trigonal Al2Au3PdZr2 in P3m1 by r2SCAN -> enthalpy of formation -0.68 eV per atom
monoclinic V8Tl2O21 in C2/m by r2SCAN -> enthalpy of formation -2.36 eV per atom
tetragonal AlCu3 in I4/mmm by r2SCAN -> enthalpy of formation -0.20 eV per atom [experimental value: AlCu3 (phase not stated): formation enthalpy = -16.8 kcal/mol (298 K)]
Ba2As2Se5 in P21 by r2SCAN+rVV10 -> enthalpy of formation -1.22 eV per atom
hexagonal Au3LaSi2 in P6/mmm by r2SCAN -> enthalpy of formation -0.35 eV per atom
rhombohedral ThVB2O6 in R-3 by r2SCAN+U -> enthalpy of formation -3.04 eV per atom
tetragonal Mn2ZrP2 in I4/mmm by RPA@r2SCAN (remark: doubtful: it includes the strain energy of another functional's geometry) -> enthalpy of formation -0.81 eV per atom
tetragonal Cr2ScAs2 in P4/nmm by r2SCAN+rVV10 -> enthalpy of formation -0.73 eV per atom
orthorhombic CoIr2Ta in Ama2 by BEEF-vdW (remark: doubtful: it includes the strain energy of another functional's geometry) -> enthalpy of formation -0.49 eV per atom
hexagonal BaHSI in P63mc by r2SCAN -> enthalpy of formation -1.55 eV per atom
Ca3Au7Si4 in Imm2 by r2SCAN -> enthalpy of formation -0.53 eV per atom
LaEuTe2 in R-3m by r2SCAN+rVV10 -> enthalpy of formation -1.90 eV per atom
tetragonal FeMoV4 in P4/mmm by r2SCAN -> enthalpy of formation -0.10 eV per atom
triclinic Hf7SiO16 in P-1 by r2SCAN -> enthalpy of formation -3.62 eV per atom
orthorhombic Cd2MgSe2Te in Cmc21 by PET-OMat-S (machine-learned potential) -> enthalpy of formation -0.76 eV per atom
AuMoN in P4/nmm by r2SCAN -> enthalpy of formation -0.07 eV per atom
rhombohedral SnGd2I2 in R-3m by r2SCAN+rVV10 -> enthalpy of formation -1.28 eV per atom
tetragonal Zn2Rh5Cr in I4/mmm by r2SCAN -> enthalpy of formation -0.25 eV per atom
triclinic C14H12N2O5 in P-1 by r2SCAN+rVV10 -> enthalpy of formation -0.27 eV per atom
orthorhombic PbSnIn2Au8Sb4 in Cmmm by SevenNet-l3i5 (machine-learned potential) -> enthalpy of formation -0.10 eV per atom
tetragonal PdIrNb2 in P4/mmm by r2SCAN -> enthalpy of formation -0.45 eV per atom
orthorhombic IrRu2LaB2 in Cmmm by r2SCAN -> enthalpy of formation -0.57 eV per atom
CuMn5O12 in C2/m by r2SCAN+U+rVV10 -> enthalpy of formation -1.51 eV per atom
RuRhCo4 in C2/m by SevenNet-l3i5 (machine-learned potential) -> enthalpy of formation 0.40 eV per atom
orthorhombic BaSeS in Cmcm by vdW-DF3-opt1 -> enthalpy of formation -1.50 eV per atom
monoclinic Bi2Ba in P21/m by r2SCAN+rVV10 -> enthalpy of formation -0.82 eV per atom
tetragonal LaAs2 in I41/amd by r2SCAN -> enthalpy of formation -1.15 eV per atom
orthorhombic FeKO2 in Pbca by PBE -> enthalpy of formation -1.53 eV per atom [experimental value: formation enthalpy = -691 kJ/mol, or -1.79 eV/atom (298 K, thermochemical tables)]
tetragonal Rh5MnMg2B2 in P4/mbm by r2SCAN -> enthalpy of formation -0.59 eV per atom
rhombohedral Ag3K3AsP in R3m by r2SCAN+D4 -> enthalpy of formation -0.39 eV per atom
Li4Dy3HoTe8 in R-3m by r2SCAN+rVV10 -> enthalpy of formation -1.52 eV per atom
CoPt5 in Cmmm by r2SCAN -> enthalpy of formation -0.11 eV per atom